Computed values

- LaZn3Ga [I4mm]: HSE06 calculated band gap 0.0 eV
- FeCo4Ni7 [P-1], (001) surface, 6.0 Å film: PBEsol+DMFT calculated band gap 0.0 eV
- Cs2PbCdBr6 [Fm-3m]: HSE06 calculated band gap 2.6 eV
- ZnCd3Se2Te2 [Cmm2]: r²SCAN calculated band gap 1.0 eV
- Ta5Nb3O12 [R3]: HSE06 calculated band gap 1.0 eV
- TbMoO4Br [P-1]: HSE06 (remark: 4f levels left out) calculated band gap 2.8 eV
- LaHoH2I4 [P-6m2]: HSE06 (remark: 4f levels left out) calculated band gap 3.5 eV
- YCo3O6 [C2/m]: HSE06 calculated band gap 4.2 eV
- Mg2GeSiN4 [Pmn21]: HSE06 calculated band gap 4.0 eV
- TaNb3As2P2 [Cm], -1.2% biaxial strain in the (001) plane: HSE06 calculated band gap 0.0 eV
- TiNiP [P-6m2]: HISS calculated band gap 0.0 eV
- TiMo2Se6 [P3m1], -1.5% biaxial strain in the (0001) plane: HISS (remark: doubtful) calculated band gap 0.2 eV
- NiRh2F11 [Iba2]: HSE06 calculated band gap 0.4 eV
- Au3O4 [P2_1/c]: r²SCAN calculated band gap 0.0 eV
- C25H23NO [C2]: HSE06+D3(BJ) calculated band gap 2.7 eV
- InSbS2 [R-3m]: HSE06 calculated band gap 0.0 eV
- NaPt3O4 [Pm-3n]: HSE06 calculated band gap 0.0 eV
- AuW23N48 [P1]: HSE06 calculated band gap 0.3 eV
- AlVMoO7 [Pnma]: HSE06 calculated band gap 3.9 eV
- CaAg2ZrF8 [Pmmm]: HSE06 calculated band gap 4.5 eV
- AgIn2 [R-3m]: HSE06 calculated band gap 0.0 eV; vs expt.: AgIn2 (C16, I4/mcm): band gap = 0 eV (a metal, no gap)
- Na3OsCl8 [C222]: HSE06 calculated band gap 0.7 eV
- AgHgInF6 [P42nm]: r²SCAN calculated band gap 0.7 eV
- Ba2CaReO6 [P-1]: HSE06 calculated band gap 1.2 eV
- CsRbTc2O8 [R-3m]: r²SCAN calculated band gap 4.0 eV
- rocksalt magnesium telluride: HSE06 calculated band gap 1.0 eV; vs expt.: MgTe (F-43m): band gap = 3.5 eV (quoted in the Experimental column of Table 1)
- Ce3CuSiS7 [P63]: HSE06 calculated band gap 2.6 eV
- niobium arsenide [Pnma]: r²SCAN calculated band gap 0.0 eV; vs expt.: NbAs (I41md): band gap = 0 eV (a metal, no gap)
- TiAs2O6Br2 [P-3]: GW (G0W0 from PBEsol) (remark: doubtful: the cells may differ in a second way, such as a distortion that only some of them made, so their differences needn't come from the stated change) calculated band gap 3.7 eV
- Pb2Y7Bi6CdTe24 [R3m]: r2SCAN+rVV10 calculated band gap 0.0 eV
- Fr2NaAlF6 [R-3m]: HSE06 calculated band gap 8.4 eV
- BaBi2Ga2O7 [R32], on the lattice of BaBi2Al2O7: SCAN+rVV10 calculated band gap 3.5 eV